DFT results

[DFT-r2SCAN] O1 Zn1 [P3m1, No. 156]: modulus of rigidity (G) = 41.8 GPa, elastic modulus = 115 GPa, negative ratio of transverse to axial strain = 0.37, crystal density = 5.72 g/cm³, bulk modulus under hydrostatic loading = 150 GPa, universal anisotropy index (5G_V/GR + KV/KR − 6) = 0.16; vs experiment: O1 Zn1 (P63mc): shear modulus 45.5 GPa (single crystal, 298 K), Young's modulus 123.5 GPa (ceramic, pore-free), Poisson's ratio 0.345 (isotropic average of measured elastic constants); O1 Zn1 (wurtzite, P63mc): density 5.7 g/cm³ (300 K); O1 Zn1 (zincite, P63mc): bulk modulus 138.9 GPa (polycrystal, 298 K, isothermal, 99% dense, ultrasonic interferometry)